| Formula | Space group | Case | Method | Volume per atom [Å^3/atom] | observed |
|---|---|---|---|---|---|
| antifluorite Rb2S | Fm-3m | at 6 GPa | LDA | 29.5 | Rb2S (Fm-3m) at ambient pressure: volume 37.31 Å³/atom (diffraction) |
| NaLi2Sb | Fm-3m | at 2.5 GPa | PBEsol | 18.1 | - |
| monoclinic Cs$_3$Mn$_2$F$_9$ | C2 | - | r²SCAN+U+rVV10 | 18.2 | - |
| orthorhombic LaHgO$_2$F | Pnma | - | r2SCAN | 18.5 | - |
| trigonal ordered Ge$_{0.25}$Si$_{0.75}$ | P3m1 | +1.6% biaxial strain in the (0001) plane | PBEsol | 21.3 | - |
| trigonal Mo$_6$C$_2$H | P$\bar{3}$1m | - | r2SCAN | 12.1 | - |
| rhombohedral NaPrMn$_2$O$_6$ | R32 | - | r2SCAN | 10.4 | - |
| rhombohedral Cs$_5$GdS$_4$ | R3 | - | PBE | 52.9 | - |